In experiments on VPt3 (I4/mmm), the formation enthalpy is -110 kJ/mol (direct synthesis calorimetry at 1473 K). D022 VPt3 [I4/mmm] was studied in LDA, where its ΔEf equals -0.47 eV/atom. tetragonal potassium manganese oxide (K₃MnO₄) [I4̄2m] was studied in r2SCAN+U, where its magnetic moment per atom equals 0.00 μ_B/atom. cubic perovskite LiBaH₃ was studied in r2SCAN, without spin-orbit coupling, where its average electron effective mass equals 0.43 m_e. orthorhombic As2 B1 Cs2 Na1 [Immm] was studied in a fit to the RPA's screening (on r2SCAN's bands), where its range-separation parameter equals 1.07 Å⁻¹.